Computed values

Task: estimate the r2SCAN result for bcc chromium.
Answer: volume 13.0 Å³/atom
In experiments on it, the volume is 11.99 Å³/atom (diffraction).

Q: What does r2SCAN+U give for Cs4Co3F10 (P-1)?
A: The volume is 18.4 Å³/atom.
When Cs4Co3F10 (Cmce) is measured, the volume is 18.42 Å³/atom (293 K, diffraction).

Task: estimate the r2SCAN+rVV10 result for MgTe (magnesium telluride) (R-3m, No. 166) (uniaxial strain ε = -1% along [11-20]).
Answer: volume 33.0 Å³/atom
Measurements on unstrained MgTe (P63mc) find a volume of 32.42 Å³/atom (diffraction).

Q: What does HSE06 give for GaMn2Ge (I4mm, No. 107)?
A: The volume is 17.2 Å³/atom.

Task: estimate the r2SCAN result for Ag4TlF7 (P-1, No. 2).
Answer: volume 15.4 Å³/atom

Q: What does r2SCAN give for cubic scandium nitride (uniaxial strain ε = +3% along [111])?
A: The volume is 11.6 Å³/atom.
Experimentally, unstrained ScN (Fm-3m) has a volume of 10.94 Å³/atom (diffraction).

Task: estimate the PET-MAD-S 1.6 (machine-learned potential) result for Hf6GeAs2 (P3, No. 143).
Answer: volume 19.2 Å³/atom

Q: What does Stillinger-Weber (force field) give for Zn4HgSTe4 (I-4, No. 82)?
A: The volume is 27.5 Å³/atom.

Q: What does r2SCAN give for FeCrB (Pnma, No. 62)?
A: The volume is 9.3 Å³/atom.

Task: estimate the PBEsol result for Al12NiCo (P-1, No. 2) (uniaxial strain ε = -1.2% along [001]).
Answer: volume 15.1 Å³/atom

Q: What does HSE06 give for Al3AgLa2CaGe2 (Amm2, No. 38)?
A: The volume is 22.7 Å³/atom.

Task: estimate the r2SCAN+U result for Co2Mg3O7 (Cmc21, No. 36).
Answer: volume 9.2 Å³/atom

Task: estimate the LDA result for CoAgRb2Cl6 (P-3m1, No. 164).
Answer: volume 24.3 Å³/atom

Q: What does vdW-DF-cx give for triclinic thallium antimony sulfide?
A: The volume is 25.9 Å³/atom.
In the lab, TlSbS2 (P-1) shows a volume of 26.66 Å³/atom (diffraction).

Task: estimate the r2SCAN result for Pd3AcLi2 (P6/mmm, No. 191).
Answer: volume 17.8 Å³/atom

Task: estimate the r2SCAN result for Ti6C3ON2 (C2/m, No. 12).
Answer: volume 9.8 Å³/atom

Q: What does r2SCAN give for Rb3TeO4F (P-43m, No. 215)?
A: The volume is 22.8 Å³/atom.

Q: What does PET-OMat-S (machine-learned potential) give for Al3AgCo2 (P4/mmm, No. 123)?
A: The volume is 13.3 Å³/atom.

Q: What does r2SCAN+U give for Co2SrO4 (Pmmn, No. 59)?
A: The volume is 11.5 Å³/atom.

Task: estimate the r2SCAN result for CeLiKO3 (P21/m, No. 11).
Answer: volume 16.2 Å³/atom

Task: estimate the optB88-vdW result for Al2Gd (Fd-3m, No. 227).
Answer: volume 20.6 Å³/atom

Task: estimate the Stillinger-Weber (force field) result for Cd4HgSeTe4 (I-4).
Answer: volume 32.6 Å³/atom

Q: What does HSE06+D3 give for ZrSSe (P21/m, No. 11) (under biaxial strain of +1.5% in the (100) plane)?
A: The volume is 25.3 Å³/atom.

Task: estimate the r2SCAN result for InAu8Sb2 (P-1, No. 2).
Answer: volume 20.9 Å³/atom